- rutile-type IrO₂, under an applied pressure of 9 GPa: PET-OMAD-S (machine-learned potential) lowest optical phonon at the zone centre (negative if imaginary) 136.6 cm⁻¹, mean linear thermal expansion coefficient at 300 K 1.693 10⁻⁶/K, mean Grüneisen parameter at 300 K 0.593, heat capacity at constant pressure at 300 K 50.55 J/(mol K), entropy at 298.15 K 48.51 J/(mol K); vs experiment: IrO2 (P42/mnm) at ambient pressure: linear thermal expansion coefficient 3.8 10⁻⁶/K (in the basal plane, 300 K), heat capacity 57.3 J/(mol K) (298 K); IrO2 (tetragonal, P42/mnm) at ambient pressure: standard entropy 51 J/(mol K) (298 K)
- orthorhombic CoPtO₄ in No. 43, double counting: following, kelvin: 600: PBEsol+DMFT at 600 K magnetic ions' share of the states at the poorer edge of the gap by DMFT, taken as 0 if there is no gap or a wide band sets it 0.0 %, electronic heat capacity coefficient by DMFT 12.6 mJ/(mol K²)
- tetragonal Nb₂RuH₂ in No. 139, temperature: 300: self-consistent phonons (a learned potential corrected by PBEsol, on DFT's structure as the potential relaxed it when warm) vibrational entropy at 300 K by SCPH in a potential corrected to PBEsol 109.5 J/(mol K)
- wurtzite BAs: DFT (PBEsol) lowest optical phonon at the zone centre (negative if imaginary) 130.3 cm⁻¹, mean linear thermal expansion coefficient at 300 K 3.895 10⁻⁶/K, thermal expansion coefficient across the c axis at 300 K 3.793 10⁻⁶/K, thermal expansion coefficient along the c axis at 300 K 4.098 10⁻⁶/K, mean Grüneisen parameter at 300 K 0.791, heat capacity at constant pressure at 300 K 34.40 J/(mol K); vs experiment: BAs (F-43m): linear thermal expansion coefficient 4.2 10⁻⁶/K (298 K, X-ray diffraction), heat capacity 34.99 J/(mol K) (298 K); BAs (cubic, F-43m): Grüneisen parameter 0.82; BAs (zinc blende, F-43m): linear thermal expansion coefficient 4.2 10⁻⁶/K (300 to 773 K, powder XRD); BAs (zincblende, F-43m): linear thermal expansion coefficient 3.6 10⁻⁶/K
- orthorhombic NbNiB₂ in No. 62, element: Ni: r2SCAN, harmonic ratio of the lowest phonon gap's upper edge to its lower (1 if there is no gap) by r2SCAN 1.34, zero-point energy by r2SCAN 75.2 meV per atom, vibrational entropy at 298 K by r2SCAN 64.0 J/(mol K), mean frequency of Ni's vibrations by r2SCAN 244 cm⁻¹, mean force constant of Ni by r2SCAN 232 N/m, root-mean-square displacement of Ni along one axis at 0 K by r2SCAN 0.0361 Å
- Li4Ca3Si4 in Immm: a learned potential, harmonic, on a structure that the potential relaxed and DFT didn't ratio of the lowest phonon gap's upper edge to its lower (1 if there is no gap) by a learned potential 1.13, zero-point energy by a learned potential 43.8 meV per atom, vibrational entropy at 298 K by a learned potential 289 J/(mol K)
- cubic CaAgSb in No. 216: a learned potential, quasi-harmonic to first order, at constant pressure, on a structure that the potential relaxed and DFT didn't heat capacity at constant pressure at 300 K by a learned potential 74.1 J/(mol K)
- rhombohedral Tl₃AsSe₃ in No. 160: a learned potential, harmonic, on a structure that the potential relaxed and DFT didn't ratio of the lowest phonon gap's upper edge to its lower (1 if there is no gap) by a learned potential 1.2, zero-point energy by a learned potential 17.0 meV per atom, vibrational entropy at 298 K by a learned potential 370.3 J/(mol K)
- tetragonal TlInSe2 in I4/mcm, element: Tl: PBEsol, harmonic ratio of the lowest phonon gap's upper edge to its lower (1 if there is no gap) by PBEsol 1.22, zero-point energy by PBEsol 18.6 meV per atom, vibrational entropy at 298 K by PBEsol 198.4 J/(mol K), harmonic heat capacity at 298 K by PBEsol 97.2 J/(mol K), mean frequency of Tl's vibrations by PBEsol 39 cm⁻¹
- CuInSi4As4 in P1, temperature: 300: self-consistent phonons (a learned potential corrected by r2SCAN, on DFT's structure as the potential relaxed it when warm) vibrational free energy at 300 K by SCPH in a potential corrected to r2SCAN -1.5 meV per atom, vibrational entropy at 300 K by SCPH in a potential corrected to r2SCAN 285 J/(mol K), temperature from which it is stable by SCPH in a potential corrected to r2SCAN 0.0 K, anharmonicity σ, without zero-point motion, at 300 K by SCPH in a potential corrected to r2SCAN 0.18
- cubic Zn₄SeS₃ in No. 215: DFT (PBEsol) mean linear thermal expansion coefficient at 300 K 6.826 10⁻⁶/K, mean Grüneisen parameter at 300 K 0.814, heat capacity at constant pressure at 300 K 183.36 J/(mol K), entropy at 298.15 K 248.48 J/(mol K)
- CsCl-type CsI: DFT (LDA) mean linear thermal expansion coefficient at 300 K 38.67 10⁻⁶/K, mean Grüneisen parameter at 300 K 2.055, heat capacity at constant pressure at 300 K 53.10 J/(mol K), entropy at 298.15 K 117.42 J/(mol K); vs experiment: linear thermal expansion coefficient 48.6 10⁻⁶/K (300 K), Grüneisen parameter 2.01 (CsCl structure, high-temperature limit), heat capacity 52.8 J/(mol K) (298 K), standard entropy 127 J/(mol K) (298 K)